Computed values

DFT (r2SCAN) gives nickel gold telluride (NiAu2Te2) (space group Ibam) a net moment of 0.00 μB/atom.
r²SCAN+rVV10 predicts that sodium protactinium bromide (NaPaBr4) (space group C2/m) has a net moment of 0.33 μB/atom.
DFT (r2SCAN) predicts that Mg2Si5O12 (space group C222) has a net moment of 0.00 μB/atom.
r²SCAN+rVV10 predicts that strontium tin arsenide (SrSn2As2) (space group R-3m) has a net moment of 0.00 μB/atom.
DFT (r2SCAN) predicts that titanium vanadium molybdenum boride (TiVMoB6) (space group P6mm) has a net moment of 0.00 μB/atom.
DFT (r2SCAN) gives intermetallic BaMg4Tl2 (space group P4_2/mnm) a net moment of 0.00 μB/atom.
DFT (r2SCAN) gives silver chromium oxide (Ag2CrO2) (space group P-3m1) (magnetic configuration: parallel) a net moment of 0.55 μB/atom.
DFT (r2SCAN) predicts that SmPd2Al3 (space group P6/mmm) (remark: 4f moments left out) has a net moment of 0.00 μB/atom. When SmPd2Al3 (P6/mmm) is measured, the saturation moment per atom is 0.02667 μB (single crystal, 1.9 K, SQUID magnetometry).
DFT (r2SCAN) predicts that rhodium orthophosphate (space group Cmcm) has a net moment of 0.00 μB/atom.
DFT (r2SCAN) gives Yb2CdO2(SO4) (space group P-1) a net moment of 0.10 μB/atom.
DFT (r2SCAN) predicts that FePd2Cu (space group P4/mmm) has a net moment of 0.94 μB/atom.
DFT (r2SCAN) gives cerium titanium sulfide (Ce8TiS17) (space group C2/m) a net moment of 0.00 μB/atom.
r²SCAN+rVV10 predicts that copper platinum fluoride (CuPt2F12) (space group P-1) has a net moment of 0.20 μB/atom.
DFT (r2SCAN) predicts that titanium tantalum sulfide (TiTa2S4) (space group C2/m) has a net moment of 0.00 μB/atom.
DFT (r2SCAN) gives copper indium oxide (Cu3In3O8) (space group P2_1/c) a net moment of 0.00 μB/atom.
DFT (r2SCAN) gives intermetallic Y9Mg4Co (space group P6_3/mmc) a net moment of 0.10 μB/atom.